| crystal | symmetry | expt. | theory | remark | formation enthalpy [eV/atom] |
|---|---|---|---|---|---|
| Li3Cu2FeO6 | C2/m, no. 12 | - | r2SCAN+U | - | -1.47 |
| hexagonal CsCdBr3 | - | formation enthalpy -743 kJ/mol (powder, 298.1 K, solution calorimetry) | r2SCAN+U | - | -1.50 |
| BaAlGaPo4 | I222 | - | DFT (r2SCAN) | - | -0.77 |
| IrIn | C2/m, no. 12 | - | DFT (r2SCAN) | - | -0.13 |
| Ca2MnNpO6 | R-3 | - | r2SCAN+U | - | -3.09 |
| CsNaS2 | Imm2, no. 44 | - | DFT (PBEsol) | - | -0.82 |
| Ca2Bi12Se21 | R-3 | - | r2SCAN+rVV10 | - | -0.59 |
| SrTi2H6 | I4_1md, no. 109 | - | DFT (r2SCAN) | - | -0.51 |
| YLuS3 | Cmcm, no. 63 | - | SCAN | doubtful: it includes the strain energy of another functional's geometry | -2.39 |
| Pt5B2 | C2/c | - | r2SCAN+rVV10 | - | -0.20 |
| Sr4GeSeI2 | P2/m, no. 10 | - | optB88-vdW | - | -1.61 |
| AuGaSSe | P3m1, no. 156 | - | r2SCAN+D3(BJ) | - | -0.14 |
| half-Heusler MnPdTe | - | - | DFT (r2SCAN) | - | -0.46 |
| Hg7Cd8IrSe8S8 | P1, no. 1 | - | r2SCAN+rVV10 | - | -0.42 |
| Ga2AlP3 | C222_1, no. 20 | - | DFT (PBEsol) | - | -0.46 |
| RbZrS2F | P2_1/m, no. 11 | - | r2SCAN+rVV10 | - | -2.39 |